Computed values

compound	symmetry	case	functional	remark	result	observed
BeHg2Te3	Cmc21	Co atom occupying a Hg lattice site (CoHg), in the growth limit that most favours this defect	r²SCAN+rVV10 with HSE06 band edges	-	formation energy with Fermi level in mid gap 0.44 eV	-
TlCaTaS4	P21/m	-	r²SCAN+rVV10	-	energy above hull 70 meV/atom; cohesive energy 4.93 eV/atom; density 4.89 g/cm³; formation energy with spin-orbit coupling -1.298 eV/atom	-
Ni2TaB4	Immm	-	r²SCAN	-	states at Fermi level with spin-orbit coupling 0.38 per eV per atom; cohesive energy with spin-orbit coupling 6.36 eV/atom	-
Ni3Sn4(001)/KH(100) stack	-	-	r²SCAN+rVV10	-	shortest distance across 1.57 Å; interface dipole 2.65 eV	-
Nb4Li3O12	P1	-	r²SCAN	-	shear modulus 59.3 GPa; Young's modulus 148 GPa; Poisson ratio 0.25; density 4.51 g/cm³; hydrostatic bulk modulus 95.4 GPa; universal anisotropy index 0.27	-
PdK2Br4	P4/mmm	-	r²SCAN+rVV10 and r²SCAN	-	electron Frohlich coupling 3.45; electron polaron binding 61 meV; electron polaron mass 2.0 m_e; mean longitudinal polar phonon 17 meV	-
ThBi2O4Se	P4/mmm	-	r²SCAN	-	calculated least direct gap 1.15 eV; calculated band gap with spin-orbit coupling 0.20 eV	-
rock-salt AgBr	Fm-3m	-	HSE06	-	net magnetic moment 0.00 μB per atom	-
SnMn3	Fm-3m	-	PBEsol	not the ground state	volume 13.7 Å³ per atom	SnMn3 (P63/mmc): volume 15.77 Å³/atom (diffraction)
InAg2Se3	Cc	-	r²SCAN+rVV10	-	resistivity times mean free path along worst axis 44.3 ×10⁻¹⁶ Ω m²	-
Zn3VNb2Ti6	Cmmm	(001) plane strained biaxially by +2.4%, remaining dimensions unchanged	HISS	-	density of states within about 0.4 eV of the Fermi level 0.829 states/eV per atom; energy relative to the unstrained cell 15.98 meV/atom; mean in-plane stress, positive in tension 6.246 GPa	-
hexagonal antiperovskite BiBa3N	-	temperature: 300	derived from AMSET without the carriers' screening of phonons (r²SCAN's bands fitted to HSE06's, with spin-orbit coupling), and from the phonons' Boltzmann equation (r²SCAN)	-	peak figure of merit with holes at 900 K for the lattice scaled from 300 K 0.72	-